| crystal | space group | measured | theory | result |
|---|---|---|---|---|
| β-barium orthotitanate | - | - | r²SCAN | explicit (electron-phonon) part of the temperature derivative of the energy gap at 300 K -1.23 meV/K; explicit (electron-phonon) part of the zero-point shift of Eg -504 meV; fixed-lattice el-ph ΔEg(300 K) including ZPR -732 meV |
| BaCaGa4O8 | Imm2 | - | r²SCAN | slope of Eg(T) at T = 300 K -1.14 meV/K; ΔEg(ZPR) -489 meV; Eg(300 K) − Eg(static lattice) -702 meV; Eg(300 K) − Eg(0 K) -213 meV; average electronic dielectric constant 3.30 |
| InAlP2 | I-42d | - | r²SCAN | explicit (electron-phonon) part of the temperature derivative of the energy gap at 300 K -0.38 meV/K; explicit (electron-phonon) part of the zero-point shift of Eg -79 meV; fixed-lattice el-ph ΔEg(300 K) including ZPR -156 meV |
| 4H-SiC | P63mc | - | r²SCAN | explicit (electron-phonon) part of the temperature derivative of the energy gap at 300 K -0.22 meV/K; explicit (electron-phonon) part of the zero-point shift of Eg -203 meV; fixed-lattice el-ph ΔEg(300 K) including ZPR -234 meV |
| α-TeO2 | P41212 | electronic permittivity = 5.38 (alpha, tetragonal paratellurite, single crystal, along c, 300 K, FT-IR reflectance) | r²SCAN | slope of Eg(T) at T = 300 K -0.84 meV/K; ΔEg(ZPR) -420 meV; Eg(300 K) − Eg(static lattice) -578 meV; Eg(300 K) − Eg(0 K) -158 meV; average electronic dielectric constant 5.00 |
| CaIn2P2 | P63/mmc | - | r²SCAN | slope of Eg(T) at T = 300 K -0.27 meV/K; ΔEg(ZPR) -64 meV; Eg(300 K) − Eg(static lattice) -116 meV; Eg(300 K) − Eg(0 K) -52 meV; average electronic dielectric constant 10.10 |